Calculated properties

According to r2SCAN, orthorhombic PdPtB (space group No. 43) has a ρ of 13.60 g cm⁻³, an E_coh per atom of 5.62 eV per atom and an electronic density of states at the Fermi level N(EF) of 0.28 per eV per atom.

According to LDA, SnO2 (space group C2/m) has a ρ of 6.68 g cm⁻³. Experimentally, SnO2 (tetragonal, hexagonal or orthorhombic) has a density of 6.95 g/cm³.

According to PBEsol, tetragonal MoZrTiN3 (space group No. 107) (remark: without LO-TO splitting) has a highest Γ-point phonon frequency of 616 1/cm.

According to revPBE, Sc2AlN3 (space group I4/mmm) (+4.5% uniaxial strain along [001], other dimensions held) has an average electron effective mass of 0.23 m_e.

At the PBEsol level, La3ThAs4 (space group Pm-3m) shows an intrinsic (phonon-limited) resistivity along the easy transport direction at 300 K of 25.87 μΩ-cm, an electrical resistivity anisotropy ratio (max/min) of 1.00, a phonon contribution to the electrical resistivity at 77 K (Ziman formula) of 4.20 μΩ-cm, a relative temperature coefficient of the electron-phonon resistivity, d(ln ρ)/dT, at 300 K of 0.36 % per K, an electron mean free time in the Drude model at 300 K of 18.7 fs and a PBEsol plasma energy of 3.18 eV.

At the HSE06 level, trigonal Na2BaMg(CO3)2F2 (space group No. 164) shows a magnetic moment per atom of 0.0 μB per atom.

According to r2SCAN, tetragonal Sr2MnZn2As2O2 (space group No. 139) has a maximum magnetic moment on an individual atom of 3.92 μ_B, a saturation magnetization of 0.00 T, a magnitude of the spin polarization at the Fermi level of 0.0 % and a lowest energy among non-FM spin configurations, referenced to FM of -5 meV per magnetic atom.

At the r2SCAN level, cubic Rh2NiGe (space group No. 225) shows a ρ of 10.81 g cm⁻³, a decomposition energy (negative if stable) of 35 meV/atom, an E_coh per atom of 5.17 eV per atom and an electronic density of states at the Fermi level N(EF) of 1.15 per eV per atom.

According to WC, cubic Ba2TiSiO6 (space group No. 225) has a theoretical band gap of 2.3 eV.

At the r²SCAN+rVV10 level, trigonal NbPb4Se2 (space group No. 156) (wavelength: 633, thickness: 10) shows a smallest principal value of ħω_p of 1.17 eV, a reflectance R at λ = 633 nm of 60 %, a localized surface plasmon resonance quality factor −ε1/ε2 at 633 nm of 0.23, a L* colour parameter of 81, an a* (redness/greenness) of 1 and a CIELAB b* of -1.

At the non-SCC DFTB (tight binding) level, rutile-type silica (under 8 GPa) shows an average volume per atom of 7 Å³/atom. As measured, SiO2 (P42/mnm) at ambient pressure has a volume of 7.75 Å³/atom (diffraction).

At the r2SCAN level, the (001) tetragonal GeVSe surface (space group No. 129) shows a specific surface energy of 0.1 J m-2.

At the PBEsol level, hexagonal diamond Si (space group P63/mmc) (+0.8% uniaxial strain along [11-20]) shows a frequency of the lowest Γ-point optical mode (negative values denote imaginary frequencies) of 93.65 1/cm, a directionally averaged lattice thermal conductivity κL at 300 K of 96.81 W/m-K, a lattice thermal conductivity perpendicular to the c axis at 300 K of 103.8 W/m-K and a directionally averaged lattice thermal conductivity at 300 K without isotope scattering of 101.3 W/m-K. When unstrained Si (Fd-3m) is measured, the thermal conductivity is 157 W/(m K) (intrinsic, pure) and the thermal conductivity is 150 W/(m K) (bulk).

According to r²SCAN+rVV10 with independent particles and HSE06's gap, at 589 nm, hexagonal KAs4O6(N3) (space group No. 191) (gap: HSE06, wavelength: 589, thickness: 500) has an index of refraction at λ = 589 nm (if hν is below the direct bandgap) of 1.95 and an optical birefringence at λ = 589 nm (provided ħω is below the direct bandgap) of 0.149.

According to r2SCAN, Mg26CrO27 (space group I4/mmm) has a ρ of 3.69 g cm⁻³, a decomposition energy (negative if stable) of 24 meV/atom and an E_coh per atom of 5.23 eV per atom.

At the MACE-MPA-0+D3(BJ) (machine-learned potential) level, a two-dimensional crystal of rhombohedral nickel bromide (space group No. 166) (number of layers: 2) shows a cleaving energy of 0.3 J m-2.

According to r2SCAN, monoclinic K4B5N5F4 (space group No. 7) has a formation energy of -2.0 eV per atom.

According to r2SCAN, hexagonal barium digermanide (space group No. 191) has a formation energy of -0.5 eV per atom.

According to r2SCAN, rhombohedral potassium iodate (space group No. 146) has an electronic dielectric constant of 3.27, a min. optical phonon freq. (Γ point) of -15 1/cm and a max. Gamma-point phonon frequency (incl. LO/TO splitting) of 814 1/cm.

According to PBE+D3, a nitrogen-on-sulfur substitution (site 1 of 5) in monoclinic ordered Mg0.4Zn0.6S (space group No. 8) (site fraction 1/15) has a theoretical energy gap between occupied and unoccupied states of 0.000 eV.

At the r2SCAN level, trigonal NaRa2OsO6 (space group No. 164) shows an average volume per atom of 15 Å³/atom.

According to r2SCAN, rhombohedral calcium cyanamide (space group No. 166) (under 2 GPa) has an average volume per atom of 14 Å³/atom. In experiments on CaCN2 (R-3m) at ambient pressure, the volume is 14.54 Å³/atom (diffraction).

According to r²SCAN+U, rhombohedral ZnFeO3 (space group No. 146) has a maximum magnetic moment on an individual atom of 3.78 μ_B, a saturation magnetization of 0.95 T and a lowest energy among non-FM spin configurations, referenced to FM of 9 meV per magnetic atom.

According to PBEsol, monoclinic ordered Hf0.25Ti0.75O2 (space group No. 12) has a lattice parameter a of 9.270 Å, a unit cell dimension b of 6.028 Å, a lattice parameter c of 4.654 Å and a lattice parameter β (conventional cell) of 90.38 °.

At the VASP (PBEsol with hybrid band edges) level, 4H-SiC, doped with 10^20.5 cm⁻³ Al, grown at 2200 °C with anion share 0.5 and 10^−1 bar of hydrogen, annealed at 1200 °C (remark: hydrogen from H2 or its compound with the anion, whichever gives it the lower chemical potential) shows a log10 of the free hole concentration p in cm⁻³ of 17.81, a log₁₀ of the charge carried by compensating defects in e per cm³ of 19.07 and a chemical-potential supersaturation of 0.177 eV.

According to r2SCAN, monoclinic Ra2BaPoO6 (space group No. 12) has a theoretical Eg (direct) of 2.48 eV.

According to PET-OMat-S (machine-learned potential), O3-NaScO2 (under biaxial strain of +1% in the (0001) plane) has an energy relative to the unstrained structure of 2.287 meV/atom and a half-trace of the in-plane stress tensor (compression negative) of 2.994 GPa.

According to r2SCAN, orthorhombic LaRh (space group No. 63) has a formation energy of -0.8 eV per atom. When LaRh (Cmcm) is measured, the formation enthalpy is -113 kJ/mol (298 K, high temperature calorimetry).

At the HSE06 level, orthorhombic CdPt3O6 (space group No. 65) shows an average volume per atom of 12 Å³/atom.

According to r²SCAN+U fit to orders, Monte Carlo, rhombohedral AgNiF3 (space group No. 167) has an antiferromagnetic ordering temperature T_N by total-energy mapping of 143 K.

According to PBEsol, trigonal ordered In0.5Al0.5P (space group No. 156) (+1.6% (0001) biaxial strain, out-of-plane dimension fixed) has a mh* (harmonic average over directions) of 0.283 m_e, an energy relative to the unstrained structure of 6.396 meV/atom and a half-trace of the in-plane stress tensor (compression negative) of 2.721 GPa.

According to PBE+D3(BJ), a neutral Ga-on-Te antisite (site 2 of 3) in Ga4Te3Se (space group P3m1) (32-atom cell) (remark: doubtful: the moment doesn't fit the electron count, so bands are partly filled on this k-mesh) has a total spin magnetic moment of the cell of 0.778 μ_B and a largest atomic spin magnetic moment of 0.101 μ_B.